Laboratory data

When KAsO2 (Pbcm, Z = 4, diffraction) is measured, the conventional cell volume is 288.4 Å³, or 18.03 Å³ per atom.

When K2HgBr2N2O12 (Pnnm, 38 atoms per cell, diffraction) is measured, the conventional cell volume is 581.4 Å³, or 15.30 Å³ per atom.

When Tb4S3(Si2O7) (I41/amd, Z = 8) is measured, the conventional cell volume is 1887 Å³, or 14.74 Å³ per atom.

Researchers measured YCo5 (P6/mmm, 6 atoms per cell, diffraction) and found that its conventional cell volume is 84.38 Å³, or 14.06 Å³ per atom.

When Hf2Rh (Ti2Ni type, Fd-3m, 96 atoms per cell, X-ray diffraction) is measured, the conventional cell volume is 1872 Å³, or 19.50 Å³ per atom.

When Li2CdSnS4 (Pmn21, 16 atoms per cell, 296 K, diffraction) is measured, the conventional cell volume is 359.7 Å³, or 22.48 Å³ per atom.

When ScCuO2 (P63/mmc, Z = 2) is measured, the conventional cell volume is 102.7 Å³, or 12.83 Å³ per atom.

When C14H8N2SSe2 (Pca21, Z = 4, 296 K, diffraction) is measured, the conventional cell volume is 1331 Å³, or 12.33 Å³ per atom.

When RbMgCO3F (P-62m, Z = 3, 293 K, diffraction) is measured, the conventional cell volume is 277.4 Å³, or 13.21 Å³ per atom.

Researchers measured Zn10FeB8Rh18 (P4/mbm, 74 atoms per cell, diffraction) and found that its conventional cell volume is 897.6 Å³, or 12.13 Å³ per atom.

Researchers measured NaVH2I2O9 (P21, Z = 2, 293 K, diffraction) and found that its conventional cell volume is 408.1 Å³, or 13.60 Å³ per atom.

Researchers measured Li2SO4 (P21/c, 28 atoms per cell, diffraction) and found that its conventional cell volume is 327.5 Å³, or 11.70 Å³ per atom.

Researchers measured La3PbI3 (I4132, Z = 8, 293 K, diffraction) and found that its conventional cell volume is 2103 Å³, or 37.55 Å³ per atom.

Researchers measured Pr2Co7B3 (P6/mmm, 24 atoms per cell, diffraction) and found that its conventional cell volume is 291.7 Å³, or 12.15 Å³ per atom.

Researchers measured GaAgI4O12 (P-1, Z = 2, 298 K, diffraction) and found that its conventional cell volume is 524.6 Å³, or 14.57 Å³ per atom.

Researchers measured Ce2PdGa12 (P4/nbm, 30 atoms per cell, single crystal, 293 K, single-crystal X-ray diffraction) and found that its conventional cell volume is 579.3 Å³, or 19.31 Å³ per atom.

When H12C4I5N (C2/c, 88 atoms per cell, 296 K, diffraction) is measured, the conventional cell volume is 1523 Å³, or 17.30 Å³ per atom.

Researchers measured CsMoP2O8 (P21/c, 48 atoms per cell, diffraction) and found that its conventional cell volume is 724.7 Å³, or 15.10 Å³ per atom.

When Ta (bcc, Im-3m, 2 atoms per cell) is measured, the conventional cell volume is 36.26 Å³, or 18.13 Å³ per atom.

Researchers measured Co2Pu (cF24, Fd-3m, 24 atoms per cell) and found that its conventional cell volume is 354.9 Å³, or 14.79 Å³ per atom.

When MgO (Fm-3m, Z = 4, diffraction) is measured, the conventional cell volume is 75.53 Å³, or 9.44 Å³ per atom.

When Ce2NiB10 (Pbam, Z = 2, powder X-ray diffraction) is measured, the conventional cell volume is 267.1 Å³, or 10.27 Å³ per atom.

Researchers measured RhGe4 (P3121, Z = 3, 300 K, X-ray diffraction) and found that its conventional cell volume is 259.3 Å³, or 17.29 Å³ per atom.

When CeO2 (Fm-3m, 12 atoms per cell, polycrystal, X-ray diffraction) is measured, the conventional cell volume is 158.6 Å³, or 13.22 Å³ per atom.